First-principles data

Calculations on TaCuAl [Amm2] with r2SCAN yield a Fermi-level density of states of 0.40 per eV per atom. With BEEF-vdW, we obtain for InGa2Se4 [P-42m] ((100)-plane biaxial strain: -1.2%) a density of states N(E) averaged over approximately E_F ± 0.2 eV of 0.348 states/eV per atom, a strain energy of 0.198 meV atom⁻¹ and an average in-plane stress (tensile positive) of -0.115 GPa. With r2SCAN, we obtain for Ac3GeS2 [I4/mmm] an E_f of -1.87 eV atom⁻¹. With HSE06, we obtain for IrCo2CuGa4 [R-3m] (remark: doubtful: a missing or small moment may come from starting with too little spin, or none) an average volume per atom of 12.6 Å³ per atom. With r2SCAN, we obtain for TiSn(PO4)2 [P21/m] (at 600 K) a phonon thermal conductivity of 1.7 W/(m·K), an isotopically pure κ_ph of 1.7 W/(m·K), a κ_ph with boundary scattering for 100 nm grains of 1.6 W/(m·K), a thermal diffusivity α (lattice only) of 0.65 mm²/s, a heat capacity at constant volume (C_v) of 2.68 MJ/(m³ K) and an anharmonic phonon linewidth as a percentage of phonon frequency (weighted by heat capacity) of 5.1. With r2SCAN+rVV10, we obtain for diaboleite (Pb2Cu(OH)4Cl2) an rms vibrational amplitude of lead in the c direction at 298 K of 0.122 Å, a root mean square atomic displacement (Pb, ⊥ c, 298 K) of 0.108 Å, an rms vibrational amplitude of copper in the c direction at 298 K of 0.119 Å, a root mean square atomic displacement (Cu, ⊥ c, 298 K) of 0.099 Å, an rms vibrational amplitude of oxygen in the c direction at 298 K of 0.133 Å and a root mean square atomic displacement (O, ⊥ c, 298 K) of 0.108 Å. With r2SCAN+rVV10 with HSE06 band edges, we obtain for Ag2BaGeS4(100) deposited on BeTe(111)B a valence band lineup (Ag2BaGeS4 measured from BeTe) of -0.614 eV and a conduction band lineup (Ag2BaGeS4 measured from BeTe) of -1.37 eV. Calculations on TiSnSe3 [Pnma] with HSE06 yield a calculated minimum direct band gap of 0.63 eV, a calculated E_g^SOC of 0.58 eV and a calculated lowest direct bandgap including spin-orbit interaction of 0.60 eV. With r2SCAN, we obtain for Pt2HfIn [P6_3/mmc] an E_f of -0.93 eV atom⁻¹. With r2SCAN, we obtain for MgPtCuIn [F-43m] a reflection dip wavelength λ_dip of 550 nm and a reflectivity at the dip wavelength of 38 %. With r2SCAN with HSE06 band edges, we obtain for Mo2O4(P2O7) [Pnma] a Fermi-level limit for hole doping measured upward from the top of the valence band of 1.79 eV. With r2SCAN0, we obtain for HfO2 [Pnma] an average volume per atom of 13.9 Å³ per atom. Experiment gives HfO2 (P21/c) a volume of 11.53 Å³/atom (diffraction). With r2SCAN, we obtain for HfTa3Cr8 [P-4m2] an E_f of 0.06 eV atom⁻¹. Calculations on Ti3BiH [Pm-3m] with r2SCAN yield a Fermi-level DOS projected onto Ti 3d orbitals (per eV per Ti atom) of 0.96, a Fermi-level DOS projected onto Bi 6s orbitals (per eV per Bi atom) of 0.005, a Fermi-level DOS projected onto Bi 6p orbitals (per eV per Bi atom) of 0.037 and a Fermi-level DOS projected onto H 1s orbitals (per eV per H atom) of 0.003. Calculations on Ba2GeAsP [P2_1/m] with r2SCAN+rVV10 yield a mean Bader charge on barium atoms of 1.30 e, a mean Bader charge on germanium atoms of -0.13 e, a mean Bader charge on arsenic atoms of -1.33 e and a mean Bader charge on phosphorus atoms of -1.15 e. Calculations on LaBe3As3 [Pnma] with r2SCAN yield a mean Bader atomic volume of lanthanum of 21.5 Å3, a mean Bader atomic volume of beryllium of 2.7 Å3 and a mean Bader atomic volume of arsenic of 32.1 Å3. With r2SCAN, we obtain for Gd(OH)Se [P2_1/m] an E_f of -2.14 eV atom⁻¹. With HSE06, we obtain for the phosphorus vacancy in beta-ZnP2 (Wyckoff position 4e at (0.38, 0.57, 0.72)) (remark: further charges may be stable) a luminescence band width at 300 K for capture of an electron by the defect with charge +1 of 0.20 eV. Calculations on LiTlCaO3 [P2_1/m] with r2SCAN shifted to the HSE06 gap yield a calculated onset–gap separation (E_onset − E_gap) of 0.40 eV, a threshold energy for direct absorption of 10 per micrometer of 3.51 eV, a 589 nm absorption coefficient due to k-conserving transitions of 0.00 per μm and a η_max of an ideal 0.5 μm thick solar cell (direct transitions only) of 6.5 %. Calculations on a tungsten atom occupying a molybdenum lattice site in TaNbMoCr [F-43m] (1/8 substitution) with MS-PBEl yield a density of states N(E) averaged over approximately E_F ± 0.4 eV of 0.904 states/eV per atom. Calculations on BaGa2B2O7 [Cmcm] with r2SCAN yield a Ba-site V_zz of -11.7 ×10²¹ V/m², a η of the EFG at Ba of 0.68, an unsigned quadrupole coupling constant (QCC) of Ba of 67.0 MHz, a highest NQR transition frequency for Ba of 36.0 MHz, a Ga-site V_zz of 2.29 ×10²¹ V/m² and a η of the EFG at Ga of 0.39. Calculations on MgCr3O(PO4)3 [P21/m] with r2SCAN+U yield a hole effective mass along [010] of 3.1 m_0. Calculations on RbInMo2O8 [P-3m1] with r2SCAN yield an unsigned quadrupole coupling constant (QCC) of In of 39.8 MHz, a highest NQR transition frequency for In of 6.63 MHz, a Mo-site V_zz of 1.64 ×10²¹ V/m², a η of the EFG at Mo of 0.00, an unsigned quadrupole coupling constant (QCC) of Mo of 0.874 MHz and a highest NQR transition frequency for Mo of 0.262 MHz. With r2SCAN, we obtain for AgMgPt2O6 [Cmmm] (at a temperature of 300 K) a κ_L,a of 16 W/(m·K), a κ_L,b of 9.8 W/(m·K) and a lattice thermal conductivity κ_l in the c direction of 28 W/(m·K). With HSE06, we obtain for Rb2RhNp2S6 [C2/m] a calculated E_g of 0.98 eV. Calculations on Pd3AuSn [Cmcm] with r2SCAN yield a Sn 5p orbital occupancy per atom of 2.5 and a band center ε_5p − E_F of occupied Sn states of -4.01 eV. With r2SCAN, we obtain for half-Heusler TiPtGe [F-43m] a net magnetic moment μ of 0.00 Bohr magnetons per atom. With r2SCAN+rVV10 with HSE06 band edges, we obtain for Ca3VN3(001) deposited on AlP(110) a valence band lineup (Ca3VN3 measured from AlP) of 0.55 eV and a conduction band lineup (Ca3VN3 measured from AlP) of 0.19 eV. With r2SCAN+U+rVV10, we obtain for KVCl5 [Imm2] a V atomic magnetic moment μ(V) of 0.93 μ_B. With PET-MAD-S 1.6 (machine-learned potential), we obtain for Ti3O [R-3c] an average volume per atom of 13.6 Å³ per atom. When Ti3O (P-31c) is measured, the volume is 13.72 Å³/atom (diffraction). Calculations on Sc6Sn2SiTe3 [C2/m] (pressure: 1 GPa) with revTPSS yield a density of states N(E) averaged over approximately E_F ± 0.4 eV of 0.319 states/eV per atom. With r2SCAN, we obtain for Ru3IrHgSb9Te3 [R3] a high-frequency dielectric constant ε_∞ (r2SCAN) of 21.85.